First-principles data

crystal & space group & system & functional & remark & result & expt. \\
\hline
Zn(0001) on top of MgGa2O4(001) & - & - & r2SCAN+rVV10 with HSE06 band edges & - & electron barrier 1.37 eV & - \\
anatase titanium(IV) oxide & - & - & r²SCAN & without LO-TO splitting & highest zone-center phonon frequency 631 cm⁻¹ & highest zone-centre phonon 639 cm⁻¹ (anatase, powder, Raman) \\
Zr2Au & I4/mmm & neutral Au vacancy, Au-rich & r²SCAN & - & unrelaxed formation energy 2.17 eV; change of net moment 0.0 μB & - \\
Na2PdSe2 & Cmc21 & - & r²SCAN & - & mean Bader basin volume (Na) 9.9 Å³; mean Bader basin volume (Pd) 23.3 Å³; mean Bader basin volume (Se) 34.7 Å³ & - \\
a-TeO (atomic ratio Te:O = 33.3:66.7) & - & Hf-for-Te substitution, site-averaged & r²SCAN & the same calculation in HSE06 failed its lab check; a learned potential made the glass & transition level above valence band (+1/0) 0.31 eV; transition level above valence band (0/-1) 2.24 eV & - \\
In4YSr3 & P4/mmm & - & r²SCAN & - & interband ε2 (3 eV) 6.4; interband ε2 (5 eV) 4.9 & - \\
NbMg2N3 & P21/c & temperature: 300, grain: 50 & Boltzmann equation in the hybrid HSE06 & - & mean lattice thermal conductivity at 300 K by the Boltzmann equation in HSE06 7.26 W/(m K); lattice thermal conductivity in its worst direction at 300 K by the Boltzmann equation in HSE06 6.53 W/(m K); ratio of the best direction's lattice thermal conductivity to the worst's at 300 K by the Boltzmann equation in HSE06 1.21; mean width of the phonons, as a share of their frequency, at 300 K by the Boltzmann equation in HSE06 2.06 %; mean lattice thermal conductivity in HSE06 at 300 K in grains of 50 nm 3.9 W/(m K) & - \\
Cu2BaO2 & I41/amd & - & r²SCAN & - & electron density of states mass 0.41 m_e; effective density of conduction states at 300 K 6.6e+18 per cm³; distance to the next conduction band 0.65 eV; hole mass 1.6 m_e; hole density of states mass 2.1 m_e; effective density of valence states at 300 K 7.8e+19 per cm³ & - \\
CoFe3Nb2(10-13) surface & P63/mmc & - & r²SCAN & - & surface energy 2.66 J/m² & - \\
BiZr2Sc2As & I4mm & - & r²SCAN & - & volume 22.1 Å³ per atom & - \\
Tl12GeO4(TeO3)4 & I-43m & - & r2SCAN with independent particles and HSE06's gap, at long wavelengths & - & long-wave birefringence by independent particles 0.000; long-wave refractive index by independent particles 2.21 & - \\
Mg4Se3S & Pmn21 & Er-for-Mg substitution, 4b position, fractional coordinates 0.24, 0.67, 0.0, optimal growth conditions for forming the defect & r2SCAN+rVV10 with HSE06 band edges & further charges may be stable & formation energy with Fermi level in mid gap 0.10 eV & - \\
Zr5S8 & R-3m & - & GGA-PBEsol & - & volume 20.2 Å³ per atom & - \\
FeScBa2O6 & P4/mmm & ↑↑↓ spin order & GGA-PBEsol & - & net magnetic moment 0.13 μB per atom & - \\
SrSe(100) covered by triclinic HfZrO4(001) [baddeleyite (001)], coincidence cell 2 & - & - & r2SCAN+rVV10 & - & work of separation 0.683 J/m²; shortest distance across 2.48 Å; interface dipole 0.920 eV & - \\
ScSeS & C2/m & - & r²SCAN & - & field gradient Vzz (Sc) 1.33 ×10²¹ V/m²; field gradient's asymmetry (Sc) 0.04; quadrupole coupling size (Sc) 7.08 MHz; highest NQR line (Sc) 1.52 MHz; field gradient Vzz (Se) 52.1 ×10²¹ V/m²; field gradient's asymmetry (Se) 0.01 & - \\
MoVC2 & P63/mmc & - & r²SCAN & - & bulk modulus 321 GPa & - \\
Pd2MnNa2O6 & C2/m & - & r2SCAN+U shifted to the HSE06 gap & - & computed onset above band gap 0.07 eV; onset of direct absorption at 10 per μm 1.19 eV; direct absorption at 589 nm 17 per μm; efficiency of an ideal solar cell 0.5 μm thick by direct absorption 30.4 % & - \\
CuAlSnS4 & Imma & - & r2SCAN + spin-orbit coupling & - & r2SCAN gap with the coupling 0.85 eV & - \\
Au4Ti & I4/m & - & r²SCAN & - & highest mode slope 2.6 cm-1/GPa; highest mode Gruneisen parameter 1.99; least Gruneisen parameter of modes from 50 cm-1 1.99; bulk modulus 157 GPa & - \\
Aea2 Si2CN4(100) on Pbcm PbO(100) & - & - & r2SCAN+rVV10 & - & work of separation 0.27 J/m²; shortest distance across 2.98 Å; interface dipole 0.65 eV & - \\
SrBaPF & P4/nmm & - & r2SCAN+D4 & - & mean electron effective mass 0.71 electron masses & - \\
As4S3Te3 & Cm & same cell size and shape as Sb4S3Te3 & B3LYP & - & computed smallest direct gap 1.194 eV & - \\
ScPd2Zn2 & C2/m & - & r²SCAN & elastically unstable & elastic constant (C44) 20.1 GPa; elastic constant (C55) 38.6 GPa; elastic constant (C66) 24.5 GPa; elastic constant (C15) -22.1 GPa; elastic constant (C25) -27.2 GPa; elastic constant (C35) -9.7 GPa & - \\
hexagonal diamond Si & P63/mmc & - & r2SCAN + spin-orbit coupling & The undoped crystal's own electrons and holes change the coefficient by 10 μV/K or more up to 10¹⁸ per cm³ at 600 K and up to 10¹⁹ at 900 K, and the second set's often at heavier doping and lower temperature too. Those values, of which some even have their sign reversed, hang on the gap, and on giving electrons and holes the same relaxation time. r2SCAN usually makes a gap too narrow. HSE06 gives these bands a gap of 0.95 eV & undoped conductivity over relaxation time (a, 300 K) 3.3e-05 ×10¹⁸ per Ω m s; undoped conductivity over relaxation time (a, 600 K) 0.033 ×10¹⁸ per Ω m s; undoped conductivity over relaxation time (a, 900 K) 0.44 ×10¹⁸ per Ω m s; undoped conductivity over relaxation time (c, 300 K) 1.2e-05 ×10¹⁸ per Ω m s; undoped conductivity over relaxation time (c, 600 K) 0.011 ×10¹⁸ per Ω m s; undoped conductivity over relaxation time (c, 900 K) 0.15 ×10¹⁸ per Ω m s & - \\
InZn2AgS4 & I-42m & Sn-for-In substitution & r2SCAN with HSE06 band edges & further charges may be stable & unpaired electrons (charge +1) 0.00; unpaired electrons (charge 0) 1 & - \\
K14Ba2O9 & P-3 & - & r²SCAN & - & electron mass (in the ab plane) 0.47 m_e; electron mass (along c) 0.48 m_e & - \\
Mg8Pd2Ag & C2/m & - & r²SCAN & - & interband ε2 (0.5 eV) 77; interband ε2 (0.75 eV) 31; interband ε2 (1 eV) 21; interband ε2 (1.25 eV) 18; interband ε2 (1.5 eV) 17; interband ε2 (2 eV) 21 & - \\
Mg2InPN4 & Pmn21 & In vacancy, in equilibrium with the phases into which the crystal would decompose & r2SCAN with HSE06 band edges & - & formation energy with Fermi level at valence band top (charge +3) 3.72 eV; formation energy with Fermi level at valence band top (charge -1) 6.85 eV; formation energy with Fermi level at valence band top (charge -2) 8.66 eV; formation energy with Fermi level at valence band top (charge -3) 10.98 eV & - \\
Tl2PdCl6 & Fm-3m & - & BLYP & - & Poisson's ratio (Hill average) 0.335; longitudinal speed of sound in a polycrystal 2.134 km/s; transverse speed of sound in a polycrystal 1.063 km/s; elastic Debye temperature 114.0 K & - \\
BiCsO2 & C2/c & - & r²SCAN & - & volume 24.6 Å³ per atom & - \\
FeC4PH12Br4 & F-43m & - & r2SCAN+rVV10 & - & electrons per atom (filled shells, Fe 3d) 6.1; band centre from the valence band top (filled shells, Fe 3d) -3.59 eV; electrons per atom (filled shells, C 2p) 3.6; electrons per atom (filled shells, P 3p) 2.5; electrons per atom (filled shells, H 1s) 0.6; band centre from the valence band top (filled shells, H 1s) -4.57 eV & - \\